[r2SCAN+U] SrMn2F6 [C2/m]: bulk modulus = 52 GPa
[r2SCAN] Y2ZnSi [P2_1/m]: bulk modulus = 76 GPa
[PBEsol] A15 Nb3Ga: bulk modulus = 178 GPa [experiment: bulk modulus 198 GPa (powder)]
[PET-MAD-S 1.6 (machine-learned potential)] HfTa2V3C6 [P4/mmm]: bulk modulus = 255 GPa
[r2SCAN+rVV10] Mg5MnSb4 [P3m1]: bulk modulus = 48 GPa
[r2SCAN] Tm2RuB6 [Pbam]: bulk modulus = 218 GPa
[r2SCAN] AgAl6 [R-3m]: bulk modulus = 96 GPa
[r2SCAN] Y2Cu2Al3 [C2/m]: bulk modulus = 90 GPa
[r2SCAN] Hf3Ir2Zn [Cmmm]: bulk modulus = 182 GPa
[PBEsol] Ta2CdC [P6_3/mmc]: bulk modulus = 183 GPa
[MACE-MPA-0 (machine-learned potential)] Rb2RuI6 [Fm-3m]: bulk modulus = 8 GPa
[r2SCAN+U] CuCrO4 [C2/c]: bulk modulus = 52 GPa
[r2SCAN] HfNb4 [C2/m], at the lattice parameters of TiNb4: bulk modulus = 188 GPa
[PET-OMat-S (machine-learned potential)] YB2 [P6/mmm], at the lattice parameters of NpB2: bulk modulus = 199 GPa
[r2SCAN] PbScIn9Hf(BO3)12 [P3]: bulk modulus = 151 GPa
[PBEsol] Mg2Zn3S4Se [Imm2]: bulk modulus = 67 GPa
[r2SCAN] MnPd4Au [C2/m]: bulk modulus = 165 GPa
[r2SCAN] Ba3Cr2S6 [R-3c]: bulk modulus = 58 GPa
[r2SCAN] LiCa3RuO6 [R-3c]: bulk modulus = 114 GPa
[r2SCAN] Pd2AgSb2 [C2/m]: bulk modulus = 102 GPa
[r2SCAN] Ba3Au4Ge2 [C2/m]: bulk modulus = 54 GPa
[r2SCAN] Sc3Ru2In [P4/mmm]: bulk modulus = 113 GPa
[PBEsol] Rb2NbI6 [Fm-3m]: bulk modulus = 13 GPa
[r2SCAN+rVV10] CaTe [P6_3/mmc]: bulk modulus = 42 GPa [experiment: CaTe (Fm-3m): bulk modulus 41.8 GPa (high-pressure X-ray diffraction)]